DFT results

Ta4AuSiC2 in P-6m2; r²SCAN; g(EF) 0.37 per eV per atom
ThAg2 in P6/mmm; r²SCAN; mass density 10.83 g/cm3; E_compound − E_competing phases -40 meV atom⁻¹; cohesive energy 4.05 eV atom⁻¹; DOS at the Fermi level 0.46 per eV per atom
Na3FeN2 in Ia-3; r²SCAN; shear modulus 45 GPa; elastic modulus 111 GPa
MgTa2O6 in Pbcn, Ce_Mg center; r2SCAN with HSE06 band edges; zero-phonon line (ZPL) for hole capture at q = +1 3.39 eV; structural relaxation energy after a defect of charge +1 captures a hole 0.99 eV; average vibrational quantum for hole capture by a center of charge +1 84 meV; lower bound to the Huang-Rhys S factor for hole capture at a centre in charge state +1 11.8; classical activation barrier to radiationless hole capture at a centre of charge +1 1.45 eV; PL band maximum ħω_max for radiative capture of a VBM hole in charge state +1 2.40 eV
CaIrIn3Ga in Pmma; r²SCAN; DOS at EF with SOC 0.20 per eV per atom
γ-brass Ag9In4; r²SCAN; V/N 18.8 Å3/atom [experiment: volume 18.78 Å³/atom (diffraction)]
PdGaSb in F-43m; r²SCAN; PDOS(EF) of palladium 4d orbitals per eV per atom of Pd 0.21; PDOS(EF) of gallium 4s orbitals per eV per atom of Ga 0.15; PDOS(EF) of gallium 4p orbitals per eV per atom of Ga 0.18; PDOS(EF) of antimony 5s orbitals per eV per atom of Sb 0.065; PDOS(EF) of antimony 5p orbitals per eV per atom of Sb 0.32
FeNi6Zn in Fm-3m; r²SCAN; maximum local moment m_max 3.16 μ_B; magnetization 0.89 T; Fermi-level spin polarization magnitude 35 %; energy by which FM order is favored over the best competing order 69 meV per magnetic atom
YPtZn in Cmcm; r²SCAN; σ_abs/V for a small spherical nanoparticle in water at λ = 400–700 nm 24 μm²/μm³; σ_abs/V for a small spherical nanoparticle in water at λ = 700–1350 nm 5.9 μm²/μm³
Cs2RbV3F12 in P-1; r2SCAN+U; mean phonon frequency ⟨ω⟩ for Cs atoms 53 1/cm; mean phonon frequency ⟨ω⟩ for Rb atoms 93 1/cm; mean phonon frequency ⟨ω⟩ for V atoms 322 1/cm; mean phonon frequency ⟨ω⟩ for F atoms 284 1/cm
Mg3(TeO3)2Br2 in C2/m; r2SCAN+rVV10 shifted to the HSE06 gap; refractive index (589 nm, 35° from c) 1.84; RI at 589 nm (vibration direction 13° from a) 1.94; b-axis refractive index at 589 nm 1.98
PdGa5/AlGaN2(10-10) interface; r2SCAN with HSE06 band edges (remark: this method failed its lab check); φBn 1.95 eV; φBp 2.23 eV